[MN12-SX] Cs2InCl5 (P4/mmm), +1% uniaxial strain along [100]: calculated smallest direct gap = 3.841 eV
[HSE] In3Al2P4Sb (R3m): calculated smallest direct gap = 1.090 eV
[DFT-LDA] SiBr2Cl (C2/m), at 2 GPa: calculated smallest direct gap = 4.121 eV
[HSE] cubic LiNbIrIn (F-43m): calculated smallest direct gap = 1.635 eV, hole mass (harmonic mean over directions) = 0.290 m_e
[HSE06+D3(BJ)] rhombohedral TiTeHBr (R3m), on the lattice of ZrTeHBr: calculated smallest direct gap = 1.879 eV
[r2SCAN+D3(BJ)] trigonal Cd₃Zn₃S₄Se₂ (P3m1): calculated smallest direct gap = 1.651 eV
[ωB97X] monoclinic ZrSn₂S₂Se₄ (Cm), at 2 GPa: calculated smallest direct gap = 5.740 eV
[HSE12s] trigonal SnGe₅Se₅Te (P3m1): calculated smallest direct gap = 0.723 eV
[GW (G0W0 from r2SCAN)] rhombohedral In₄Al₂P₃Sb₂As (R3), -0.75% biaxial strain in the (10-10) plane: calculated smallest direct gap = 0.545 eV
[HSE] rhombohedral Na₂SrPbBr₆ (R3): calculated smallest direct gap = 4.871 eV
[HISS+SOC] trigonal In₅GaAs₂Sb₄ (P3m1) (remark: doubtful: the gap is so narrow that the bands may be crossed or inverted): calculated smallest direct gap = 0.089 eV
[HISS+SOC] tetragonal calcium selenate (CaSeO₄) (I4₁/amd): calculated smallest direct gap = 6.965 eV
[HSE] rhombohedral SnHg₂Zn₂Se₅ (R3m): calculated smallest direct gap = 0.562 eV
[TASK] MgAgGaTe3 (Cm): calculated smallest direct gap = 1.110 eV
[PBEsol+D3(BJ)] trigonal ordered In₀.₅Ga₀.₅P (P3m1), -3% biaxial strain in the (0001) plane: calculated smallest direct gap = 0.757 eV; vs experiment: unstrained In0.5Ga0.5P (alloy, F-43m): band gap 1.98 eV
[evGW0@r2SCAN] monoclinic C₅H₁₀N₂O₅ (C2/c), at 1.5 GPa: calculated smallest direct gap = 8.525 eV
[N12-SX] hexagonal cadmium oxide (CdO) (P6₃mc): calculated smallest direct gap = 1.109 eV; vs experiment: CdO (Fm-3m): smallest direct gap 2.28 eV (100 K, thermoreflectance)
[MS-PBEl] monoclinic MgSn₂I₆ (C2/m): calculated smallest direct gap = 2.464 eV
[DD-r2SCANH] α-platinum dioxide (P-3m1): calculated smallest direct gap = 3.236 eV
[DFT-LDA] monoclinic ZnGaAlS₂O₂ (C2), -1% biaxial strain in the (001) plane: calculated smallest direct gap = 1.447 eV
[r²SCAN] orthorhombic Pb₂ZnS₃ (Immm): calculated smallest direct gap = 1.482 eV
[PBEsol+U] anatase (titanium dioxide): calculated smallest direct gap = 2.753 eV; vs experiment: smallest direct gap 3.5 eV (anatase)
[HSE] CuAu-ordered copper indium sulfide (P-4m2): calculated smallest direct gap = 1.252 eV, median energy of the optical transitions = 6.456 eV; vs experiment: CuInS2 (tetragonal, I-42d): band gap 1.5 eV (direct)
[HSE] trigonal Sc₂CuAlO₅ (P3m1): calculated smallest direct gap = 1.460 eV
[PBE0] trigonal CaZn₂As₂ (P-3m1), -1% biaxial strain in the (0001) plane: calculated smallest direct gap = 2.033 eV
[WC] GaAl3As4 (R3m), -3% biaxial strain in the (0001) plane, other dimensions held: calculated smallest direct gap = 1.547 eV; vs experiment: unstrained Ga0.25Al0.75As (alloy, F-43m): smallest direct gap 2.42 eV (300 K, Schottky barrier photoresponse)
[HSE] monoclinic SnMnO₄ (P2₁/c): calculated smallest direct gap = 2.757 eV, largest spin moment on one atom = 2.952 μB
[HSE] tetragonal LiBiTi₂O₆ (P4mm): calculated smallest direct gap = 4.538 eV
[HSE] Lu6UO12 (R-3): calculated smallest direct gap = 3.673 eV
[HISS] orthorhombic ordered Cd₀.₅Hg₀.₅Se₀.₅Te₀.₅ (Pmc2₁), (110)-oriented surface, 7.7 Å film: calculated smallest direct gap = 2.002 eV
[HSEsol] monoclinic AgGaSeTe (Cc): calculated smallest direct gap = 1.133 eV
[LDA (VWN)] hexagonal MoSeTe (P6₃mc): calculated smallest direct gap = 1.238 eV